| Formula | Space group | Case | Theory | Remark | Result | measured |
|---|---|---|---|---|---|---|
| MnH2I2 | C2/m, monoclinic | - | r2SCAN+U+rVV10 | - | quadrupole coupling size (H) 0.225 MHz; highest NQR line (H) 0.169 MHz; field gradient Vzz (I) -4.56 ×10²¹ V/m²; field gradient's asymmetry (I) 0.04; quadrupole coupling size (I) 75.9 MHz; highest NQR line (I) 22.8 MHz | - |
| CmPN2 | C2/c | - | r2SCAN meta-GGA | - | electron effective mass 0.72 m_e | - |
| Zr4CrZn3 | P4/mmm | - | r2SCAN meta-GGA | - | resistivity times mean free path along worst axis 58.8 ×10⁻¹⁶ Ω m²; spin polarisation of current -33 % | - |
| Sc3Ir7Si4 | C2/m | - | r2SCAN meta-GGA | - | elastic constant (C46) 8.0 GPa | - |
| ordered PbS0.4Se0.6 | I4/mmm, tetragonal | +1.5% (001) biaxial strain | evGW0@r2SCAN | - | calculated smallest direct gap 0.761 eV | - |
| hexagonal cadmium sulfide (11-20)/scandium oxide (100) interface | - | - | r2SCAN+rVV10 with HSE06 band edges | - | valence offset (film less substrate) 1.16 eV; conduction offset (film less substrate) -2.33 eV | - |
| NaV3(SO4)2(OH)6 | R-3m | - | r2SCAN+U | - | electron mass (in the ab plane) 4.9 m_e | - |
| CaPd2Sn | P6_3/mmc, hexagonal | (10-10) surface plane, film thickness 11.8 Å | DFT (PBEsol) | - | density of states within about 0.2 eV of the Fermi level 0.566 states/eV per atom | - |
| hexagonal cadmium sulfide (0001)A deposited on Bi2Te2S(0001) | - | - | r2SCAN+rVV10 | - | work of separation 0.355 J/m²; shortest distance across 3.16 Å; interface dipole 0.684 eV | - |
| NaCaBe2(BO3)2F | Cc | - | r2SCAN meta-GGA | - | highest polar longitudinal frequency 1421 cm-1 | - |
| PdCuSn2 | P-3m1 | - | r2SCAN meta-GGA | - | states at Fermi level with spin-orbit coupling 0.31 per eV per atom | - |
| P3-NaVS2 | - | - | r2SCAN meta-GGA | - | mean spins with what they induce (V) 2 μB | - |
| 4H-SiC–a-Y0.7Nb0.3O1.8 interface | - | - | r2SCAN with hybrid band edges | a learned potential made the glass; this method failed a lab check: barrier for electrons | electron barrier -0.207 eV | - |
| K3NbO(AsO4)2 | Pnma | - | r2SCAN meta-GGA | - | electron mass (along b) 0.75 m_e | - |
| Ca3Ga2N4 | C2/m, monoclinic | - | r2SCAN meta-GGA | - | calculated least direct gap 1.45 eV | - |
| La3CoSb | Pm-3m, cubic | - | r2SCAN+rVV10 | - | absorption of a small sphere in water (400 to 700 nm) 14 μm²/μm³; absorption of a small sphere in water (700 to 1350 nm) 8.0 μm²/μm³ | - |
| Li5CoH8 | Cmmm, orthorhombic | - | r2SCAN shifted to the HSE06 gap | - | refractive index at long wavelengths 1.80; electronic permittivity 3.24; refractive index at 589 nm 1.84; birefringence at long wavelengths 0.020; birefringence at 589 nm 0.024; Abbe number 26 | - |
| strontium peroxide | I4/mmm, tetragonal | hole carriers | r2SCAN + spin-orbit coupling | - | highest power factor over relaxation time (300 K) 20 ×10¹⁰ W/(m K² s); highest power factor over relaxation time (600 K) 50 ×10¹⁰ W/(m K² s); highest power factor over relaxation time (900 K) 76 ×10¹⁰ W/(m K² s) | - |
| C16H15N3O2S | P-1, triclinic | - | r2SCAN+rVV10 | - | energy above hull 261 meV/atom; cohesive energy 4.97 eV/atom; density 1.45 g/cm³ | - |
| W7Ag | C2/m, monoclinic | - | AM05 | - | density of states within about 0.2 eV of the Fermi level 0.501 states/eV per atom | - |
| CePuMn2As2O2 | P4mm | - | r2SCAN meta-GGA | - | magnetisation 0.32 T | - |
| NiSb3 | Im-3, cubic | - | r2SCAN meta-GGA | - | resistivity at 300 K 33.0 μΩ cm | - |
| ordered PdIn0.75Al0.25 | P4/mmm, tetragonal | (110) surface plane, film thickness 4.4 Å | HSE12 | - | calculated band gap 0.00 eV | - |
| C12H12CdN10O2 | P2_1/c, monoclinic | - | r2SCAN+rVV10 | - | energy above hull 224 meV/atom; cohesive energy 4.84 eV/atom; density 2.07 g/cm³ | - |
| ordered MgS0.2Se0.8 | Immm, orthorhombic | - | DFT (PBEsol) | - | calculated band gap 1.78 eV | - |
| Pd8Si2Bi | C2/m, monoclinic | - | r2SCAN meta-GGA | - | resistivity times mean free path along worst axis 17.2 ×10⁻¹⁶ Ω m² | - |
| TiNbSe4 | P2/m | - | r2SCAN+rVV10 | - | absorption of a small sphere in water (400 to 700 nm) 17 μm²/μm³; absorption of a small sphere in water (700 to 1350 nm) 7.2 μm²/μm³ | - |
| C22H24N2O6S | P1, triclinic | - | r2SCAN+rVV10 | - | elastic constant (C45) -1.1 GPa; elastic constant (C46) -1.8 GPa; elastic constant (C56) -0.4 GPa | - |
| TlSe-type thallium indium ditelluride | I4/mcm, tetragonal | (101) surface plane, film thickness 5.4 Å | rev-vdW-DF2 | - | surface electron affinity 4.16 eV | - |
| lithium nitride hydride | I4_1/a, tetragonal | - | r2SCAN meta-GGA | - | rms displacement at 298 K (Li, c) 0.123 Å; rms displacement at 298 K (Li, perpendicular to c) 0.137 Å; rms displacement at 298 K (N, c) 0.083 Å; rms displacement at 298 K (N, perpendicular to c) 0.106 Å; rms displacement at 298 K (H, c) 0.191 Å; rms displacement at 298 K (H, perpendicular to c) 0.166 Å | - |
| lanthanum zirconate | Cmc2_1, orthorhombic | conduction-band electrons | HSE06 + spin-orbit coupling | - | Seebeck coefficient at 300 K (doping 1e+18 per cm³) -550 μV/K; Seebeck coefficient at 300 K (doping 1e+19 per cm³) -353 μV/K; Seebeck coefficient at 300 K (doping 1e+20 per cm³) -167 μV/K; Seebeck coefficient at 300 K (doping 1e+21 per cm³) -26 μV/K | - |
| rock-salt zinc oxide | - | - | MACE-MPA-0+D3(BJ) (machine-learned potential) | - | volume 10.0 Å³/atom | ZnO (P63mc): volume 11.90 Å³/atom (298 K, diffraction) |